Y3Si6N11 (P4bm) | an estimate of Ce³⁺'s light (r²SCAN+U ΔSCF and a learned potential's force constants) | estimated ΔE_Stokes(Ce³⁺) 0.35 eV | estimated FWHM of each of the two Ce³⁺ emission bands at 300 K 265 meV
NaLiCaI4 (P4_122) | an estimate of Ce³⁺'s light (PBEsol ΔSCF and a learned potential's force constants) | estimated ΔE_Stokes(Ce³⁺) 0.22 eV | estimated FWHM of each of the two Ce³⁺ emission bands at 300 K 179 meV